Calculated properties

| Formula | Symmetry | Case | expt. | Theory | Remark | Result |
|---|---|---|---|---|---|---|
| BeZnO2 | I-42d | - | - | HSE06 hybrid DFT | - | computed lowest direct band-gap energy E_dir 4.589 eV |
| PdMgF6 | R-3 | - | - | optB88-vdW | - | computed lowest direct band-gap energy E_dir 1.790 eV |
| HfSSe | Cm | 2D sheet, 1 layer thick | - | DFT-LDA | - | computed lowest direct band-gap energy E_dir 0.715 eV |
| In4AlPAs4 | Imm2 | - | - | DFT (PBEsol) | doubtful: the gap is so narrow that the bands may be crossed or inverted | computed lowest direct band-gap energy E_dir 0.090 eV |
| Cu2Ga2Se2TeS | P1 | - | - | r2SCAN meta-GGA | - | computed lowest direct band-gap energy E_dir 0.703 eV |
| SrTlO2Br | P21/m | - | - | DFT (PBEsol) | - | computed lowest direct band-gap energy E_dir 2.163 eV |
| Rb3TeF | Pm-3m | (001) plane strained biaxially by +2% | - | DFT-LDA | - | computed lowest direct band-gap energy E_dir 2.034 eV |
| C16H6Cl2N4 | P21/c | at 2 GPa | - | HSE06+D3(BJ) | - | computed lowest direct band-gap energy E_dir 2.250 eV; harmonic average of the effective mass of holes over crystal directions 2.502 m0 |
| In4GaP5 | R3m | constrained to the In4GaAs5 lattice | unstrained Ga0.2In0.8P (alloy, F-43m): band gap 1.54 eV (single crystal, 300 K, direct, absorption) | HSE06 hybrid DFT | - | computed lowest direct band-gap energy E_dir 0.709 eV |
| Li4SnSiS6 | P1 | +3% uniaxial strain along [100] | - | r2SCAN meta-GGA | - | computed lowest direct band-gap energy E_dir 2.835 eV |
| β-Al2TiO5 | Cmcm | -1.2% strain applied along the [010] axis | - | r2SCAN meta-GGA | - | computed lowest direct band-gap energy E_dir 3.707 eV |
| AgLi2IrH6 | P-3m1 | (0001) plane strained biaxially by +0.5% | - | AM05 | - | computed lowest direct band-gap energy E_dir 2.519 eV |
| beta-GaSe | P63/mmc | -0.75% uniaxial strain along [1-100] | unstrained GaSe (P63/mmc): smallest direct gap 1.97 eV (powder, diffuse reflectance) | mTASK | - | computed lowest direct band-gap energy E_dir 2.495 eV |
| Li7TaO6 | R3 | +1% biaxial strain in the (10-10) plane, other dimensions held | - | evGW0@r²SCAN | - | computed lowest direct band-gap energy E_dir 7.570 eV |
| C10H6Cl2N2S2 | P-1 | at 4 GPa | - | HSE06+D3 | - | computed lowest direct band-gap energy E_dir 3.182 eV; harmonic average of the effective mass of holes over crystal directions 3.355 m0 |
| Rb4SeTe | P4/mmm | - | - | evGW@r²SCAN | - | computed lowest direct band-gap energy E_dir 4.067 eV |